First-principles data

Q: What does GW (G0W0@r2SCAN) give for scandium(III) selenide (C2/m, #12)?
A: The calculated minimum direct band gap is 2.59 eV, the Z_VBM is 0.76, the CBM quasiparticle weight Z is 0.74, the calculated fundamental gap including spin–orbit effects is 1.81 eV and the calculated smallest direct gap including spin–orbit coupling (SOC) is 2.57 eV.
In experiments on Sc2Se3 (Fddd), the band gap is 2.13 eV.

Task: estimate the HSE06 result for CaNiSi2O6 (C2/c, #15).
Answer: calculated minimum direct band gap 6.04 eV

Q: What does HSE06 give for C12H19Cl3N2O (P1, #1)?
A: The calculated minimum direct band gap is 4.64 eV and the calculated fundamental gap including spin–orbit effects is 4.63 eV.

Q: What does r2SCAN+D3 give for orthorhombic perovskite samarium scandate (remark: 4f levels left out)?
A: The calculated minimum direct band gap is 5.01 eV.
In experiments on SmScO3 (Pnma), the band gap is 5.55 eV (film, ellipsometry).

Task: estimate the HSE06 result for Be2AsN3 (Imm2, #44).
Answer: calculated minimum direct band gap 3.96 eV

Q: What does HSE06 give for iron(III) tantalate (C2/m, #12)?
A: The calculated minimum direct band gap is 3.96 eV and the calculated fundamental gap including spin–orbit effects is 3.83 eV.

Task: estimate the HSE06 result for 2H-silver indium oxide (P63/mmc, #194).
Answer: calculated minimum direct band gap 2.52 eV and calculated fundamental gap including spin–orbit effects 1.64 eV
When AgInO2 (3-layer polytype, R-3m) is measured, the smallest direct gap is 3.0 eV (powder, diffuse reflectance) and the band gap is 2.05 eV (powder, diffuse reflectance).

Task: estimate the HSE06 result for C11H11NOS2 (P-1).
Answer: calculated minimum direct band gap 3.03 eV and calculated fundamental gap including spin–orbit effects 3.03 eV

Q: What does HSE06 give for LiErO2 (P21/c, #14) (remark: 4f levels left out)?
A: The calculated minimum direct band gap is 5.80 eV.

Q: What does HSE06 give for MgCdS2 (P4/mmm)?
A: The calculated minimum direct band gap is 2.49 eV and the calculated fundamental gap including spin–orbit effects is 1.23 eV.

Q: What does r2SCAN+rVV10 give for β-copper(I) tetraiodomercurate(II)?
A: The calculated minimum direct band gap is 0.88 eV and the calculated fundamental gap including spin–orbit effects is 0.73 eV.
Measurements on Cu2HgI4 (I-42m) find a band gap of 1.96 eV (film, optical measurement).

Q: What does HSE06 give for ordered TlSr0.5Ca0.5Br3 (R3, #146)?
A: The calculated minimum direct band gap is 5.03 eV, the calculated fundamental gap including spin–orbit effects is 4.62 eV and the calculated smallest direct gap including spin–orbit coupling (SOC) is 4.69 eV.

Q: What does HSE06 give for GdFeO3-type BiRhO3?
A: The calculated minimum direct band gap is 1.98 eV.

Task: estimate the HSE06 result for PbIn2S4 (C2/m, #12).
Answer: calculated minimum direct band gap 2.18 eV

Task: estimate the r2SCAN+rVV10 result for GaAlSe3 (R3m, #160).
Answer: calculated minimum direct band gap 1.87 eV

Q: What does GW (G0W0@r2SCAN) give for magnesium tantalate (P42/mnm, #136)?
A: The calculated minimum direct band gap is 4.85 eV, the Z_VBM is 0.76, the CBM quasiparticle weight Z is 0.80, the calculated fundamental gap including spin–orbit effects is 4.79 eV and the calculated smallest direct gap including spin–orbit coupling (SOC) is 4.85 eV.
Experimentally, it has a band gap of 4.28 eV (absorption edge in optical transmission) and an optical gap of 4.28 eV (at an unstated temperature, from the absorption edge in transmission, on a single crystal).